| crystal | space group | case | functional | remark | result | expt. |
|---|---|---|---|---|---|---|
| Bi₂O₉Si₃ | P6₃/m, #176 | (101̄0) in-plane biaxial strain of -0.75% | B3PW91 | - | calculated lowest direct bandgap 5.348 eV | - |
| Zr2Ta2FeCo | P422 | 2 + 2 superlattice | DFT (LDA) | - | DOS within ~0.4 eV of EF 1.177 states/eV per atom | - |
| CuHfIrMg | F4̄3m, #216 | - | DFT (r2SCAN) | - | Hf 5d partial density of states at the Fermi level per eV per Hf atom 0.85; Ir 5d partial density of states at the Fermi level per eV per Ir atom 0.53; Cu 3d partial density of states at the Fermi level per eV per Cu atom 0.15 | - |
| CaAgSeBr | R-3m | - | r2SCAN-L | - | directionally averaged hole effective mass (harmonic mean) 0.818 m0 | - |
| BaSb₂Zn₂ | Pnma, #62 | - | hybrid DFT (HSE06) | - | calculated Eg (direct) 0.22 eV; calculated Eg^SOC 0.00 eV | - |
| ordered Ba₀.₂₅Sr₀.₇₅Se₀.₂₅Te₀.₇₅ | Amm2, #38 | (010) in-plane biaxial strain of -1% | mTASK | - | directionally averaged hole effective mass (harmonic mean) 0.560 m0 | - |
| HfTi₂Zn | P4/mmm, #123 | - | DFT (r2SCAN) | - | interband part of Im ε(ω) at a photon energy of 0.5 eV 76; interband part of Im ε(ω) at a photon energy of 0.75 eV 44; interband part of Im ε(ω) at a photon energy of 1 eV 44; interband part of Im ε(ω) at a photon energy of 1.25 eV 35; interband part of Im ε(ω) at a photon energy of 1.5 eV 31; interband part of Im ε(ω) at a photon energy of 2 eV 23 | - |
| CoCu₃ | R3̄m, #166 | - | DFT-PBEsol | without LO-TO splitting | highest Γ-point phonon frequency 278 cm-1 | - |
| TaCrP | P-62m | - | DFT (r2SCAN) | - | density of states at the Fermi level 0.48 per eV per atom | - |
| AsC₂Nb₄Si | P6̄m2, #187 | - | DFT (r2SCAN) | - | Nb 4d partial density of states at the Fermi level per eV per Nb atom 0.45; Si 3p partial density of states at the Fermi level per eV per Si atom 0.21; C 2p partial density of states at the Fermi level per eV per C atom 0.079; As 4s partial density of states at the Fermi level per eV per As atom 0.018; As 4p partial density of states at the Fermi level per eV per As atom 0.12 | - |
| Ca₂CrO₆Zr | P2₁/c, #14 | - | r2SCAN+U | - | bulk modulus 179 GPa | - |
| PtSn₈Y₄ | Pmm2, #25 | - | DFT (r2SCAN) | - | heat of formation -0.66 eV/atom | - |
| Co₃O₁₆P₄V | Pm, #6 | - | r2SCAN+U | - | average spin moment ms per V site including the moments it induces 1 Bohr magnetons | - |
| FeSrY₃ | Pm3̄m, #221 | - | DFT (r2SCAN) | - | total magnetic moment per atom 0.02 Bohr magnetons per atom | - |
| europium perchlorate | P6₃/m, #176 | - | DFT (r2SCAN) | - | bulk-to-shear modulus ratio 1.76; vl 3.79 km/s; shear-wave speed cs 2.16 km/s; Debye velocity 2.40 km/s; θ_Debye 299 K; minimum lattice thermal conductivity κ_min 0.79 W/mK | - |
| ScZrZn2 | Fm-3m | - | MACE-MPA-0 (machine-learned potential) | - | bulk modulus 77 GPa | - |
| imiterite (Ag₂HgS₂) | P2₁/c, #14 | (0 1 0) facet, 7.9 Å thick film | mTASK | - | surface IP 5.18 eV | - |
| GaSrY | Pnma, #62 | - | DFT (r2SCAN) | - | energy above hull (E_hull) 72 meV per atom; cohesive energy of the solid 3.36 eV/atom; volumetric mass density 4.45 g/cm^3 | - |
| SrMgAuSi2 | I-4m2 | - | DFT (r2SCAN) | - | heat of formation -0.52 eV/atom | - |
| Rb2KNaPt2C4 | Cm | - | r2SCAN+D3(BJ) | doubtful: it includes the strain energy of another functional's geometry | heat of formation -0.14 eV/atom | - |
| Ge₂LaTa₂ | I4/mmm, #139 | - | DFT-PBEsol | - | minimum optical phonon frequency ω_min at the Γ point (imaginary modes negative) 119.8 cm-1; phonon-limited in-plane resistivity ρab at 300 K 12.14 μΩ·cm; c-axis resistivity due to electron-phonon scattering at 300 K 31.84 μΩ·cm; λep 0.192; electronic MFP λe (T = 300 K) 13.13 nm | - |
| N₈Sc₃TaZr₃ | P2/m, #10 | - | DFT (r2SCAN) | - | cell volume per atom 12.2 Å³/atom | - |
| AtCl₃ | Cmc2₁, #36 | - | r2SCAN+rVV10 shifted to the HSE06 gap | - | long-wavelength index of refraction 2.22; high-frequency relative permittivity 4.92; 589 nm refractive index 2.38; birefringence in the long-wavelength limit 0.772; birefringence (λ = 589 nm) 0.916; direct optical absorption onset E_onset at 1 μm⁻¹ 2.67 eV | - |
| La₂PdSi₂ | C2/m, #12 | - | DFT (r2SCAN) | metallic, and in good metals electrons carry most of the heat | bulk-to-shear modulus ratio 2.12; vl 4.42 km/s; shear-wave speed cs 2.38 km/s; Debye velocity 2.65 km/s; θ_Debye 274 K; minimum lattice thermal conductivity κ_min 0.62 W/mK | - |
| CuFeMnTe₃ | P2₁/m, #11 | - | r2SCAN+rVV10 | - | area-normalized exfoliation energy 20.5 meV/Å²; energy cost per atom of exfoliating a layer 72 meV per atom; single-layer electronic density of states at the Fermi energy 0.43 per eV per atom; monolayer work function 4.94 eV; monolayer total magnetic moment 0.68 μB per formula unit | - |
| CaO₃Zn₂ | Immm, #71 | - | B3LYP | - | calculated lowest direct bandgap 4.019 eV | - |
| CaGa | R-3m | (0001) surface | DFT (r2SCAN) | - | surface energy 0.38 J m-2 | - |
| Ag₅CsTe₃ | P4₂/mnm, #136 | - | hybrid DFT (HSE06) | - | cell volume per atom 28.6 Å³/atom | volume = 27.51 Å³/atom (diffraction) |
| Sr4Cd3Si5 | P63/mmc | - | DFT (r2SCAN) | - | total magnetic moment per atom 0.00 Bohr magnetons per atom | - |
| CeGd₂O₇Ta | Cmcm, #63 | - | hybrid DFT (HSE06) | - | calculated Eg (direct) 3.14 eV | - |
| Mn3ZnC2 | P63/mmc | - | DFT (r2SCAN) | - | ωp 2.74 eV; rms Fermi velocity ⟨v_F²⟩^(1/2) 2.91 ×10⁵ m/s; product of electrical resistivity ρ and carrier mean free path λ 21.5 ×10⁻¹⁶ Ω m²; plasma frequency along the direction where it is lowest 2.66 eV; ωp,max 2.91 eV; ρλ product along the best axis 19.8 ×10⁻¹⁶ Ω m² | - |
| Si7Ge9 | P3m1 | +2.4% uniaxial strain along [0001], other dimensions held | Tersoff (force field) | - | total energy per atom referenced to zero strain 6.546 meV per atom; axial stress under uniaxial loading (tensile positive) 4.006 GPa | - |